Sc2Ir4SnGe in P4/mmm, 1 + 1 superlattice | r2SCAN | volume: 15.8 Å³/atom
FeNi3Ir2 intermetallic in P-1, no. 2 | r2SCAN | volume: 12.2 Å³/atom
MgTiPt6 intermetallic in P4/mmm, no. 123 | PET-OMat-S (machine-learned potential) | volume: 15.4 Å³/atom
finnemanite (As3ClO9Pb5) | r2SCAN | volume: 18.4 Å³/atom; vs observed: volume = 18.08 Å³/atom (diffraction)
YMg5Rh6 intermetallic in Cmmm, no. 65 | r2SCAN | volume: 15.6 Å³/atom
Bi2Ir2O7 (bismuth iridate) in Fd-3m, no. 227 | PBEsol | volume: 12.5 Å³/atom
RbKNaSb (rubidium potassium sodium antimonide) in P63mc, no. 186 | r2SCAN | volume: 39.6 Å³/atom
Ge6Se5Te in C2/m, no. 12, -1% uniaxial deformation along [010] | r2SCAN | volume: 23.6 Å³/atom
LaGeSbO6 in P312 | r2SCAN | volume: 13.3 Å³/atom
fluorite-type lanthanum dihydride in Fm-3m, no. 225 | r2SCAN+D4 | volume: 14.9 Å³/atom; vs observed: volume = 15.09 Å³/atom (diffraction)
TiRu3O8 (titanium ruthenium oxide) in P21/c, no. 14 | r2SCAN | volume: 10.6 Å³/atom
B33 HfNi in Cmcm, no. 63 | r2SCAN | volume: 16.0 Å³/atom
CoNiCu2 in R3m | r2SCAN | volume: 11.1 Å³/atom
VFe6Ni7 intermetallic in P4/mmm, no. 123, at 1.5 GPa | PBEsol | volume: 10.8 Å³/atom
CdGa4Sb4Te in Cm, no. 8 | r2SCAN | volume: 30.0 Å³/atom
ScPo (scandium polonide) in P63/mmc, no. 194 | PBEsol (remark: doubtful: it relaxed to a cell whose proportions differ from the given one's by over 8%) | volume: 26.9 Å³/atom; vs observed: volume = 26.50 Å³/atom (diffraction)
Mg6Au2Pd intermetallic in P-3m1, no. 164 | rMS-RPBEl | volume: 18.7 Å³/atom
Ba2MgReO6 (barium magnesium rhenium oxide) in Fm-3m, no. 225 | r2SCAN | volume: 13.2 Å³/atom; vs observed: volume = 13.21 Å³/atom (diffraction)
Au2CuGeSe4 in I-4, no. 82 | r2SCAN | volume: 23.7 Å³/atom
LaCu2Sn2 intermetallic in P21/m, no. 11 | r2SCAN | volume: 21.5 Å³/atom; vs observed: LaCu2Sn2 (P4/nmm): volume = 20.94 Å³/atom (diffraction)
CsCuWS4 (cesium copper tungsten sulfide) in P21/m, no. 11 | r2SCAN+rVV10 | volume: 26.9 Å³/atom
LuGa2Al2 intermetallic in I4/mmm, no. 139 | PBEsol | volume: 18.2 Å³/atom
HfO9Se3 in Cc, no. 9 | r2SCAN | volume: 15.9 Å³/atom
Zr3Ru5B2 (zirconium ruthenium boride) in P4/mbm, no. 127 | r2SCAN | volume: 14.1 Å³/atom